Computed values

Q: What does r2SCAN+rVV10 give for Mn2PdTe3 (space group P-6m2)?
A: The formation enthalpy is -0.45 eV per atom.

Q: What does r2SCAN meta-GGA give for bcc W?
A: The mean atomic volume is 16.0 Å³/atom.
Measurements on it find a volume of 15.85 Å³/atom (diffraction).

Q: What does HSE06 hybrid DFT give for NbI4 (space group P2_1/c)?
A: The computed E_gap is 1.14 eV.

Task: estimate the r2SCAN meta-GGA result for La2MoO6 (space group I4_1/acd).
Answer: static k value 14.9

Q: What does PET-OMat-S (machine-learned potential) give for Nb2VN3 (space group C2/m) (+2% biaxial strain in the (001) plane)?
A: The energy relative to the unstrained structure is 13.45 meV atom⁻¹ and the average in-plane stress (tensile positive) is 10.21 GPa.

Q: What does r2SCAN+U give for Rb4ScCr2F12 (space group I4_1md)?
A: The total magnetic moment per atom is 0.00 μB per atom.

Task: estimate the r2SCAN+rVV10 result for AgAlS2 (space group P-4m2).
Answer: total magnetic moment per atom 0.00 μB per atom

Q: What does AM05 give for L12 LaPd3 (space group Pm-3m) (remark: doubtful)?
A: The N(E) within ~0.2 eV of EF is 0.245 states/eV per atom.

Q: What does HSE06@PBE give for CsAu (space group Pm-3m)?
A: The computed minimum direct band gap is 1.544 eV.

Q: What does r2SCAN meta-GGA give for PdSiS (space group Pca2_1) (remark: without LO-TO splitting)?
A: The top zone-centre optical mode is 453 1/cm.

Q: What does r2SCAN+rVV10 give for CaSbO2I (space group I4mm)?
A: The ρ is 5.30 g/cm^3, the formation energy with respect to competing phases is 38 meV atom⁻¹ and the atomisation energy per atom is 4.46 eV per atom.

Q: What does GGA-PBEsol give for La3Th2 (space group R-3m)?
A: The logarithmic average phonon frequency ω_log is 7.5 meV, the London magnetic penetration depth of the defect-free crystal is 61 nm, the ξ_clean is 24 nm, the Fermi-surface variation of the superconducting energy gap Δ is 24 % and the λ × mean-squared phonon energy is 90 meV².